Q: What does r2SCAN+rVV10 shifted to the HSE06 gap give for CsGeS2SeTl [C2/m, monoclinic]?
A: The computed energy difference ΔE (absorption onset minus band gap) is 0.37 eV, the direct absorption onset at α = 10 μm⁻¹ is 3.01 eV, the α at 589 nm (direct transitions only) is 0.00 per μm and the maximum theoretical PV efficiency for a 0.5-micrometer-thick absorber (direct absorption only) is 5.5 %.

Q: What does DFT-r2SCAN give for BaRh4Ge6 (barium rhodium germanide) [I-42m, tetragonal]?
A: The imaginary part of the dielectric constant due to interband transitions at 0.5 eV is 26, the imaginary part of the dielectric constant due to interband transitions at 0.75 eV is 15, the imaginary part of the dielectric constant due to interband transitions at 1 eV is 15, the imaginary part of the dielectric constant due to interband transitions at 1.25 eV is 13, the imaginary part of the dielectric constant due to interband transitions at 1.5 eV is 20 and the imaginary part of the dielectric constant due to interband transitions at 2 eV is 21.

Q: What does r2SCAN+rVV10 give for the (113) surface of Ba2YGaTe5 (barium yttrium gallium telluride) [Cmc2_1, orthorhombic]?
A: The surface energy is 0.52 J/m^2.

Q: What does r2SCAN+rVV10 give for CeP2O6F2 [P-3m1]?
A: The number of 2p electrons per oxygen atom in filled states is 4.8, the VBM-referenced center of mass of the occupied O 2p partial DOS is -2.43 eV, the number of 2p electrons per fluorine atom in filled states is 5.5 and the VBM-referenced center of mass of the occupied F 2p partial DOS is -4.87 eV.

Task: estimate the WC result for CrTiCoSi (chromium titanium cobalt silicide) [F-43m, cubic].
Answer: DOS within ~0.2 eV of EF 1.069 states/eV per atom, mean carrier speed at the Fermi energy 1.376 10⁵ m/s, spin polarization P close to the Fermi level -89.47 % and largest local spin magnetic moment μ_spin 0.718 μ_B

Task: estimate the DFT-HSE06 result for Sr3Al2P4 (strontium aluminum phosphide) [C2/c, monoclinic].
Answer: computed lowest direct bandgap 1.95 eV

Q: What does DFT-r2SCAN give for In2Ir2MgRhY3 [Amm2, orthorhombic]?
A: The Vzz(In) is 3.49 ×10²¹ V/m², the quadrupole asymmetry parameter for indium is 0.94, the magnitude of e²qQ/h at the In site is 65.2 MHz and the frequency of the uppermost In NQR line is 10.0 MHz.

Task: estimate the r2SCAN+rVV10 result for Ba2La4N2Sb3 [I4/mmm, tetragonal].
Answer: unscreened Drude ħω_p 1.71 eV, lowest principal unscreened plasma frequency 0.39 eV, ħω of the lowest plasmon 10.70 eV, solar-weighted absorptance of an optically thick sample 68 %, visible light transmittance of a 10 nm film 51 % and spectral extent of optical hyperbolicity 0.15 eV

Q: What does r2SCAN+rVV10 with HSE06 band edges give for the ferroelectric orthorhombic HfO2(110)/Cs2P3(100) heterointerface?
A: The VBO (film − the substrate) is -3.26 eV and the CBO (film − the substrate) is 1.39 eV.

Q: What does DFT-r2SCAN give for intermetallic ZrPt [Pmma, orthorhombic]?
A: The V/N is 18.2 A^3/atom.
In experiments on ZrPt (Pm-3m), the volume is 18.13 Å³/atom (diffraction).

Task: estimate the DFT-r2SCAN result for LaPd2Au3 [Imm2].
Answer: mean net atomic charge of La from Bader analysis 1.71 e, mean net atomic charge of Pd from Bader analysis -0.26 e and mean net atomic charge of Au from Bader analysis -0.40 e

Q: What does DFT-r2SCAN give for Cu7Cd [Fm-3m] (+1.5% uniaxial strain along [001], other dimensions held)?
A: The DOS within ~0.2 eV of EF is 0.303 states/eV per atom, the strain energy per atom is 1.257 meV atom⁻¹ and the uniaxial stress (+ tensile, − compressive) is 2.519 GPa.

Task: estimate the DFT-r2SCAN result for intermetallic Ta6NbAl [Cmmm, orthorhombic].
Answer: distance between the nearest tantalum and niobium atoms 2.77 angstrom, shortest Ta–Ta bond length 2.84 angstrom and distance between the nearest tantalum and aluminum atoms 2.85 angstrom

Task: estimate the DFT-r2SCAN result for intermetallic Pd2Al [Pnma, orthorhombic].
Answer: width of the spectral range with hyperbolic behavior 0.00 eV, metric chroma (C*) 9, L* value 82.3, color coordinate a* 0.00, colour coordinate b* 9 and lowest principal plasma energy 3.90 eV

Q: What does r2SCAN, with HSE06's ε∞ give for pyrochlore gadolinium stannate?
A: The static dielectric constant is 18.1.

Task: estimate the DFT-r2SCAN result for Sr2Pd3As3 (strontium palladium arsenide) [Immm, orthorhombic].
Answer: bulk elastic modulus 84 GPa

Task: estimate the DFT-PBEsol result for Ge2HMgTb2 [P4/mbm, tetragonal].
Answer: bulk elastic modulus 87 GPa

Task: estimate the r2SCAN+rVV10 shifted to the HSE06 gap result for FeKSSe [C2, monoclinic].
Answer: computed energy difference ΔE (absorption onset minus band gap) 0.21 eV, direct absorption onset at α = 10 μm⁻¹ 2.73 eV, α at 589 nm (direct transitions only) 0.00 per μm and maximum theoretical PV efficiency for a 0.5-micrometer-thick absorber (direct absorption only) 13.4 %

Task: estimate the DFT-r2SCAN result for intermetallic Mg5NiPt6 [Immm, orthorhombic] (remark: metallic, and in good metals electrons carry most of the heat).
Answer: ratio of bulk modulus to shear modulus 2.26, longitudinal acoustic velocity 4.36 km s⁻¹, shear wave velocity 2.30 km s⁻¹, average sound velocity 2.57 km s⁻¹, Debye temperature 310 K and minimum phonon thermal conductivity 0.82 W/(m·K)

Q: What does DFT-r2SCAN give for HfTi5N6 [C2/m]?
A: The distance between the nearest titanium and nitrogen atoms is 2.09 angstrom and the distance between the nearest hafnium and nitrogen atoms is 2.18 angstrom.

Q: What does DFT-r2SCAN give for Y2RhSe [Cmcm]?
A: The unscreened Drude ħω_p is 3.61 eV, the lowest principal unscreened plasma frequency is 1.68 eV, the ħω of the lowest plasmon is 12.61 eV, the solar-weighted absorptance of an optically thick sample is 53 %, the visible light transmittance of a 10 nm film is 37 % and the spectral extent of optical hyperbolicity is 0.20 eV.

Q: What does DFT-r2SCAN give for Y4Fe4Al [C2/m]?
A: The C44 is 49.2 GPa, the C55 is 31.0 GPa, the C66 is 37.6 GPa, the C15 is -0.3 GPa, the C25 is -5.4 GPa and the C35 is 0.1 GPa.

Task: estimate the r2SCAN+D3(BJ) result for a two-dimensional crystal of Hf4SnS10 (hafnium tin sulfide) [C2/m, monoclinic] (1-layer-thick film).
Answer: hole conductivity effective mass (directional harmonic mean) 0.371 m0

Q: What does r2SCAN+U give for BiFeO6Sb [P312, trigonal] (temp. 300 K) (remark: metallic, and in good metals electrons carry most of the heat; the lattice part leaves out scattering by electrons, so may be too high)?
A: The intragrain lattice thermal conductivity along a for a grain size of 100 nm is 3.8 W/(m·K), the intragrain lattice thermal conductivity along b for a grain size of 100 nm is 3.8 W/(m·K) and the lattice thermal conductivity along the c axis within a single 100 nm grain is 3.1 W/(m·K).